DFT results

| formula | space group | case | method | remark | result | lab value |
|---|---|---|---|---|---|---|
| ordered GeS0.5SeTe0.5 | P3m1 | - | r²SCAN+rVV10 | - | D(E) averaged from about 0.2 eV below to about 0.2 eV above E_F 0.330 states/eV per atom | - |
| ordered AlAs0.5P0.5 | P-4m2 | - | HSE06 | - | calculated energy band gap 1.91 eV | - |
| cobalt manganese selenide (Co5MnSe8) | F-43m | - | r2SCAN | - | ratio of bulk modulus to shear modulus 2.02; v_l 4.80 km/s; sound velocity v_T (shear mode) 2.62 km/s; average acoustic velocity 2.92 km/s; Debye characteristic temperature 330 K; minimum lattice contribution to the thermal conductivity 0.80 W/m·K | - |
| ordered AlSb0.125As0.875 | F-43m | Cr atom occupying an Al lattice site, Wyckoff position 16e (0.13, 0.13, 0.13), at the chemical potential limit most favorable to the defect | r²SCAN with HSE06 band edges | - | formation energy in the +1 charge state with the Fermi level at the valence band maximum 1.02 eV; formation energy in the 0 charge state with the Fermi level at the valence band maximum 1.44 eV; formation energy in the -1 charge state with the Fermi level at the valence band maximum 2.66 eV; formation energy in the -2 charge state with the Fermi level at the valence band maximum 4.60 eV | - |
| Zr2FeRh | P4/mmm | - | r2SCAN | - | resistivity–mean free path product along the worst axis 13.6 ×10⁻¹⁶ Ω m² | - |
| lanthanum magnesium manganese oxide (La2MgMnO6) | C2/m | - | r²SCAN+U shifted to the HSE06 gap | - | E_onset (direct absorption, α = 1/μm) 4.38 eV; calculated blueshift of the absorption onset from the bandgap 0.30 eV; E_onset (direct absorption, α = 10/μm) 4.55 eV; absorption coefficient at 589 nm from direct transitions 0.00 per μm; ideal PCE at 0.5 μm absorber thickness (direct transitions only) 0.0 % | - |
| HgCl (mercury(I) chloride) | I4/mmm | - | r²SCAN+rVV10 shifted to the HSE06 gap | - | refractive index at 589 nm (E ⊥ c) 2.11; index of refraction along c at a wavelength of 589 nm 2.75 | refractive index 1.973 (calomel, at 589 nm, in the basal plane), refractive index 2.6559 (at 589 nm, along c) |
| lanthanum tungsten nitride (La2WN4) | Fddd | - | PET-MAD-S 1.6+D3(BJ) (machine-learned potential) | - | modulus of rigidity (Hill average) 36.22 GPa; polycrystalline Young's modulus (Hill) 99.15 GPa; VRH Poisson's ratio 0.368; longitudinal sound speed in the polycrystalline material 4.878 km/s; polycrystalline shear wave velocity 2.226 km/s; θ_D^el 291.7 K | - |
| Zr2PdAg3In2 | P-4m2 | - | r2SCAN | - | cell volume per atom 18.9 Å³/atom | - |
| tantalum palladium selenide (TaPd2Se4) | Pnma | - | r²SCAN+rVV10 | - | formation energy per atom -0.63 eV atom⁻¹ | - |
| ordered In0.25Al0.75BO3 | R32 | hole carriers | HSE06 + SOC | The holes are so heavy that they may hop rather than move in bands, which the calculation assumes | peak relaxation-time-normalized power factor at room temperature 14 ×10¹⁰ W/(m K² s); peak relaxation-time-normalized power factor at 600 K 12 ×10¹⁰ W/(m K² s); peak relaxation-time-normalized power factor at 900 K 13 ×10¹⁰ W/(m K² s) | - |
| indium gallium germanide (In2Ga3Ge) | Pm | - | HSE06 | - | cell volume per atom 21.4 Å³/atom | - |
| Bi3B5O12 | Pnma | F atom occupying an O lattice site, growth environment most conducive to this defect, lattice site 4c (0.34, 0.25, 0.15) | r²SCAN+rVV10 with HSE06 band edges | - | formation energy in the +1 charge state with the Fermi level at the valence band maximum -2.14 eV; formation energy in the 0 charge state with the Fermi level at the valence band maximum 1.36 eV; formation energy in the -1 charge state with the Fermi level at the valence band maximum 5.64 eV | - |
| CrFe5 | Cmmm | - | r2SCAN | - | formation energy per atom 0.07 eV atom⁻¹ | - |
| potassium aluminum arsenide (K3AlAs2) | P-1 | As on the Al site, lattice site 2i, frac. coords [0.43, 0.28, 0.08] | r²SCAN+rVV10 with HSE06 band edges | further charges may be stable | trap level E_t − E_v (0/2−) 1.09 eV; trap depth E_c − E_t (0/2−) 0.07 eV | - |
| intermetallic Ba3MgAg3 | C2/m | - | r2SCAN | metallic, and in good metals electrons carry most of the heat | ratio of bulk modulus to shear modulus 2.34; v_l 2.64 km/s; sound velocity v_T (shear mode) 1.38 km/s; average acoustic velocity 1.54 km/s; Debye characteristic temperature 141 K; minimum lattice contribution to the thermal conductivity 0.28 W/m·K | - |
| orthorhombic yttrium orthoferrite | - | - | r²SCAN+U | - | bulk modulus K 194 GPa | - |
| TaCr2 | Fd-3m | +1.5% biaxial strain in the (111) plane | r2SCAN | - | cell parameter a 6.929 angstrom; density 11.39 g/cc; average nearest-neighbor distance 2.561 angstrom; d_min(Ta–first shell) 2.832 angstrom; distance from Ta to its farthest first-shell neighbor 3.017 angstrom; strain perpendicular to the (111) plane -1.505 % | unstrained TaCr2 (C14, P63/mmc): density 11.2 g/cm³; unstrained TaCr2 (C15 Cu2Mg type, Fd-3m): a = 6.961 Å (low-temperature phase) |
| CdI2-type cobalt bromide | - | (0001) surface, outermost layer Br, subsurface Co | r²SCAN+U+rVV10 | - | local moment on the cobalt atoms nearest the surface 2.67 μ_B | - |
| Mg3Si6As8 | P4332 | - | r²SCAN shifted to the HSE06 gap | - | static refractive index n(0) 3.01; high-frequency dielectric constant ε_∞ 9.05; n at 589 nm 3.44; E_onset (direct absorption, α = 1/μm) 2.37 eV; calculated blueshift of the absorption onset from the bandgap 0.01 eV; E_onset (direct absorption, α = 10/μm) 2.57 eV | - |
| kesterite-type Ag2ZnGeS4 | - | S monovacancy | HSE06 | - | trap level E_t − E_v (2+/0) 0.66 eV; trap depth E_c − E_t (2+/0) 1.49 eV | - |
| SrMn(PO4)2 | C2/m | - | r²SCAN+U | - | average spin moment m_s per Mn site including the moments it induces 3 μ_B | - |
| ordered In0.5Ga0.5S0.5Se0.5 | - | nanosheet, strained +0.75% along both in-plane axes | HSE06@PBE | - | calculated energy band gap 2.45 eV | - |
| intermetallic Y3Pd5Ga6 | Pmmn | - | r2SCAN | - | resistivity–mean free path product along the worst axis 48.4 ×10⁻¹⁶ Ω m² | - |
| Ba4CuIr2O9 | P1 | - | r²SCAN+U | - | Ba 5p electron count per atom (filled states) 5.9; mean energy of the filled barium 5p states measured from the valence band edge -12.07 eV; Cu 3d electron count per atom (filled states) 9.3; mean energy of the filled copper 3d states measured from the valence band edge -4.40 eV; Ir 5d electron count per atom (filled states) 6.7; mean energy of the filled iridium 5d states measured from the valence band edge -3.77 eV | - |
| silver cobalt fluoride (AgCo2F6) | P-1 | - | r²SCAN+U | - | principal EFG component V_zz at the Ag site -18.3 ×10²¹ V/m²; quadrupole asymmetry parameter for silver 0.34; principal EFG component V_zz at the Co site 9.70 ×10²¹ V/m²; quadrupole asymmetry parameter for cobalt 0.24; Co quadrupolar coupling constant C_Q (absolute value) 98.5 MHz; frequency of the uppermost Co NQR line 21.0 MHz | - |
| monoclinic Cu2SiS3 | Cc | - | r2SCAN | - | energy of the nonpolar reference structure relative to the polar phase 96.1 meV atom⁻¹ | - |
| CuFe2O2F4 | P42/mnm | - | HSE06 | - | calculated energy band gap 3.63 eV | - |
| Ni3InTe2 | I4/mmm | - | r2SCAN | - | reflectance at 450 nm 53 %; reflectance at 550 nm 55 %; reflectance at 633 nm 54 %; reflectance at 650 nm 54 % | - |
| rhombohedral β-copper(I) thiocyanate | - | H interstitial defect | r²SCAN with HSE06 band edges | - | zero-phonon line for electron capture in charge state 0 2.32 eV; relaxation energy for electron capture in charge state 0 0.36 eV; avg. phonon energy (e⁻ capture at q = 0) 89 meV; classical barrier for nonradiative electron capture in the 0 charge state 2.69 eV; E_em (radiative e⁻ capture, initial charge 0) 1.96 eV; emission linewidth at room temperature for electron capture by the 0 charge state 0.43 eV | - |
| ordered GaTe0.5S0.5 | P4/mmm | - | SCAN | - | D(E) averaged from about 0.2 eV below to about 0.2 eV above E_F 0.319 states/eV per atom; ⟨v_F⟩ 9.267 10⁵ m/s | - |
| magnesium iridium phosphide (Mg2Ir12P7) | P-6 | - | r2SCAN | - | Drude plasma energy ħΩ_p 1.96 eV; √⟨v_F²⟩ 2.12 ×10⁵ m/s; interconnect figure of merit ρλ 31.3 ×10⁻¹⁶ Ω m²; ħω_p,min 1.50 eV; ω_p,max 2.65 eV; ρλ product along the best axis 18.2 ×10⁻¹⁶ Ω m² | - |